With PET-OMAD-S (machine-learned potential), we obtain for TaW3 in Pm-3n, no. 223 a vL (polycrystal) of 4.747 km s⁻¹, a transverse sound velocity vt of the polycrystalline aggregate of 2.465 km s⁻¹ and a Debye temperature from elastic wave velocities of 323.0 K.
Calculations on the (210) facet of sodalite-type Al6Cd4O12Te (against: InP) with r2SCAN+rVV10 yield a surface semilocal IP of 7.14 eV and a semilocal electron affinity χ = E_vac − EC of 4.03 eV.
Calculations on the complex formed by a C atom occupying a Si lattice site and a B atom occupying a Si lattice site (CSi–BSi) in beta-N4Si3 with PBE0 (remark: some electrons of B_Si–C_Si(-4) may be the host's own; B_Si–C_Si(-4) may not be converged) yield a charge-state transition level (−3/−4) referenced to the VBM of 5.72 eV.
With DFT-r2SCAN, we obtain for the 119Sn Mössbauer spectrum of CeCl8RbSn2 in C2/m, no. 12 a Sn isomer shift δ (vs. CaSnO3 or SnO2) of 3.90 mm/s, a nuclear quadrupole splitting of Sn of 1.33 mm/s, a principal EFG component Vzz at the Sn site of -15.9 ×10²¹ V/m² and a (Vxx − Vyy)/Vzz at the Sn site of 0.20.
With r2SCAN0, we obtain for Al2O7Si2 in P21/c, no. 14 a theoretical minimum direct energy gap of 8.67 eV, a theoretical density of 3.64 g/cm^3 and a signed distance to the hull of all other phases (positive above) of 56 meV per atom. In experiments on Al2O7Si2 (metakaolinite), the density is 2.6 g/cm³ (298 K).
Calculations on Al on Ti's site in HfTiO4 in P2/c with r2SCAN with HSE06 band edges yield a number of unpaired electrons in the +1 charge state of 0.00, a number of unpaired electrons in the 0 charge state of 1 and a number of unpaired electrons in the -1 charge state of 0.00.
Calculations on antifluorite Rb2Te in Fm-3m, no. 225 with r2SCAN+rVV10 yield an average vibrational frequency of the rubidium atoms of 66 cm^-1 and an average vibrational frequency of the tellurium atoms of 68 cm^-1.
With r2SCAN+U, we obtain for Ba2CrZrO6 in I4/mmm a dNN(Cr–O) of 1.92 Å, a dNN(Zr–O) of 2.09 Å and a dNN(Ba–O) of 2.85 Å.
Calculations on AgBiSe3Sn in P21/m, no. 11 with r2SCAN+rVV10 yield a band gap pressure coefficient of -2.8 meV/GPa, a theoretical derivative of the band gap with respect to ln V of 0.08 eV, a theoretical slope of the minimum direct gap vs. ln(V/V0) of 0.23 eV and a K of 30.4 GPa.
With r2SCAN+rVV10, we obtain for C7H4FeN2O6 in Pna21, no. 33 a mean Fe spin moment together with the spin it induces in its surroundings of 4 μ_B.
Calculations on Cs3AuGe4 in Pmmn (-1.5% uniaxial strain along [010]) with DFT-PBEsol yield a V/N of 35.0 Å^3/atom. In experiments on unstrained Cs3AuGe4 (Pmmn), the volume is 35.69 Å³/atom (diffraction).
Calculations on GeNi8V2 in C2/m, no. 12 with DFT-r2SCAN yield an imaginary dielectric function ε2 (interband only) at 0.5 eV of 103, an imaginary dielectric function ε2 (interband only) at 0.75 eV of 69, an imaginary dielectric function ε2 (interband only) at 1 eV of 51, an imaginary dielectric function ε2 (interband only) at 1.25 eV of 46, an imaginary dielectric function ε2 (interband only) at 1.5 eV of 40 and an imaginary dielectric function ε2 (interband only) at 2 eV of 33.